Task: estimate the r2SCAN result for tetragonal cadmium zinc sulfide CdZnS2 (space group I-42d, tetragonal).
Answer: computed direct band gap 1.98 eV

Task: estimate the revTPSS result for monoclinic cesium mercury iodide Cs2Hg3I8 (space group Cm, monoclinic) (remark: it relaxed far from the starting structure).
Answer: computed direct band gap 2.09 eV

Q: What does HSE06 give for Ba2LuRuO6 (space group Fm-3m)?
A: The computed direct band gap is 2.31 eV.

In experiments on LiZnN (F-43m), the band gap is 1.98 eV (photoacoustic spectroscopy).
Q: What does PBE0 give for Nowotny–Juza lithium zinc nitride (structure relaxed at the r²SCAN level)?
A: The computed direct band gap is 2.55 eV.